Simulation summary

- α-chromium: vdW-DF3-opt2 cell volume per atom 11.4 A^3/atom [measured: volume 11.99 Å³/atom (diffraction)]
- alpha-germanium selenide: r2SCAN isotropic average of the electronic dielectric tensor 12.70, orientationally averaged static dielectric constant ε(0) 19.0, mean energy ⟨ħω⟩ of the polar phonon modes 26 meV, average phonon energy 17 meV
- BiLa₆As₅ (C2/m, monoclinic): r2SCAN+rVV10 average Bader volume of La 23.4 Å³, average Bader volume of Bi 43.2 Å³, average Bader volume of As 36.6 Å³
- Re₂SrBa₂O₉ (R3̄m, rhombohedral): HSE06 magnitude of the largest Re magnetic moment within atomic spheres 0.39 Bohr magnetons
- RuTmB₂ (Pnma, orthorhombic): r2SCAN shortest B–B distance 1.75 Å, Ru–B nearest-neighbor distance 2.23 Å, Tm–B nearest-neighbor distance 2.58 Å
- InHgAsSe (R3m, rhombohedral), point defect As_Se: HSE06 (+/0) level relative to the valence band maximum 0.00 eV, (+/0) level's depth below the conduction band minimum 0.20 eV, (0/-) level relative to the valence band maximum 0.02 eV, (0/-) level's depth below the conduction band minimum 0.18 eV
- Cu₂CeSi₂ (I4/mmm, tetragonal), at 8 GPa: r2SCAN calculated band gap 0.00 eV [measured: Cu2CeSi2 (I4/mmm) at ambient pressure: band gap 0 eV (a metal, no gap)]
- Eu₅O₁₀Se₂Br₃ (C2/m, monoclinic): r2SCAN cohesive energy 4.75 eV/atom, density ρ 6.23 g/cm3
- RhMgF₆ (R3̄, rhombohedral): PBEsol+DMFT largest paramagnetic-state d-shell local moment at long times 0.920 Bohr magnetons, maximum short-time (τ = 0) d-shell moment 1.342 Bohr magnetons
- Rb3Y2ScSe6 (C2/m): r2SCAN with spin–orbit coupling band gap E_g including spin-orbit coupling (r2SCAN) 1.96 eV
- Ta₂Ge(110) slab (I4/mcm, tetragonal), top layer half a layer of Ge, then Ta: r2SCAN surface energy γ 2.63 J/m^2
- InMo3Se3 (P63/m), neutral Se vacancy, Se-rich: r2SCAN+rVV10 (remark: ends as In on Se's site beside a vacancy of In) energy of formation with atoms fixed at their unrelaxed positions 3.42 eV
- amorphous HfSiO4, S on Hf's site, mean over sites: HSE06 (remark: this method failed its lab check; a learned potential made the glass) (2+/0) level relative to the valence band maximum 2.21 eV, (2+/0) level's depth below the conduction band minimum 3.73 eV
- Mo₂CuCaBa₂F₁₄ (C2/c, monoclinic): r2SCAN+U separation of the two highest valence bands in the VBM spin channel 0.00 eV, energy separation between the spin-up and spin-down valence-band maxima 1.36 eV
- AuPdF₄ (C2/c, monoclinic): r2SCAN stiffness coefficient c11 59.5 GPa, stiffness coefficient c12 38.3 GPa, stiffness coefficient c13 30.4 GPa, stiffness coefficient c22 58.9 GPa, stiffness coefficient c23 21.2 GPa, stiffness coefficient c33 40.2 GPa
- PuTl₄Cl₇ (C2/m, monoclinic): r2SCAN+rVV10 energy above the ground-state hull 82 meV atom⁻¹, cohesive energy 3.45 eV/atom, density ρ 5.95 g/cm3, formation energy with SOC -1.527 eV/atom
- SnInPd₃Ni₃ (Pm, monoclinic), biaxially strained by -1% in the (010) plane: PBEsol cell volume per atom 14.0 A^3/atom
- amorphous Sc0.6Al0.4O0.91N0.39 on 4H-SiC: r2SCAN with hybrid band edges (remark: a learned potential made the glass; this method failed a lab check: barrier for electrons) conduction band offset of Sc₀.₆Al₀.₄O₀.₉₁N₀.₃₉ with respect to 4H-SiC 0.536 eV
- MgMn6Nb4O18 (P3): r2SCAN+U DOS effective mass m_d* of the conduction band 8.6 m₀, effective density of states in the conduction band at room temperature 6.4e+20 cm⁻³, energy difference from the first conduction band to the next with the same spin 0.04 eV, energy distance to the bottom of the conduction band of opposite spin 1.23 eV, hole effective mass m_h* 9.9 m₀, DOS effective mass m*_DOS (holes) 7.3 m₀
- P42/nmc HgI2(001) on P-1 Ca2V2O7(101), fit 3: r2SCAN+rVV10 work of separation per unit area 0.184 J/m^2, minimum atom–atom distance between film and substrate 2.88 Å, interfacial dipole -0.132 eV
- AmLa₂ (R3̄m, rhombohedral): r2SCAN interband contribution to ε_2 at 3 eV 10, interband contribution to ε_2 at 5 eV 3.2
- Ru₂Pr₅O₁₂ (C2/m, monoclinic): HSE06 (remark: 4f levels left out) calculated smallest direct gap 1.99 eV, calculated electronic band gap E_g with SOC included 1.97 eV
- Ga₃RuCa₂ (P6₃/mmc, hexagonal): r2SCAN CIELAB lightness 78, a* -1, color parameter b* -2, C* 2
- BaSeO₃ (barium selenite) (R3c, rhombohedral): r2SCAN energy above the ground-state hull 80 meV atom⁻¹, cohesive energy 4.60 eV/atom, density ρ 5.37 g/cm3
- Hf₃₀Sc₆N₂₄F (P1, triclinic), spin polarisation off: r2SCAN calculated band gap 0.00 eV
- BaZrTeO6 (P-31c): r2SCAN 5p-projected electron count per Te site in the occupied bands 1.2, centre of gravity of the occupied Te 5p states with respect to the top of the valence band -4.73 eV, 2p-projected electron count per O site in the occupied bands 5.0, centre of gravity of the occupied O 2p states with respect to the top of the valence band -1.78 eV
- ScNiCoGe (F-43m), at 15 GPa: LDA calculated band gap 0.00 eV
- Na₄PoS (I4₁/amd, tetragonal): r2SCAN shifted to the HSE06 gap with spin–orbit coupling calculated onset energy in excess of the band gap E_g 0.09 eV, absorption threshold for vertical transitions at α = 10 μm⁻¹ 3.30 eV, direct absorption coefficient at 589 nm 1.9 per μm, photovoltaic efficiency limit of a 0.5 μm film from direct optical transitions 21.9 %
- Cr5O2(PO4)2 (P-1): r2SCAN+U electron band mass 16.00 m₀
- CuBaSb (P6₃/mmc, hexagonal): r2SCAN with spin–orbit coupling (remark: The undoped crystal's own electrons and holes change the coefficient by 10 μV/K or more up to 10²⁰ per cm³ at 300 K, up to 10²⁰ at 600 K and up to 10²⁰ at 900 K, and the second set's often at heavier doping and lower temperature too. Those values, of which some even have their sign reversed, hang on the overlap, and on giving electrons and holes the same relaxation time. r2SCAN can close a real gap. HSE06 gives these bands no gap) intrinsic σ/τ at room temperature 11 ×10¹⁸ per Ω m s, intrinsic σ/τ at 600 K 14 ×10¹⁸ per Ω m s, intrinsic σ/τ at 900 K 18 ×10¹⁸ per Ω m s
- FeB₂ (iron diboride) (Pnma, orthorhombic), (110) face, top layer B, then FeB, from the bulk band edges: r2SCAN surface ionisation energy 4.64 eV
- Ga₂CuRh₄Cr (P4/mmm, tetragonal): r2SCAN stiffness coefficient c11 356 GPa, stiffness coefficient c12 104 GPa, stiffness coefficient c13 183 GPa, stiffness coefficient c33 276 GPa, stiffness coefficient c44 127 GPa, stiffness coefficient c66 51.1 GPa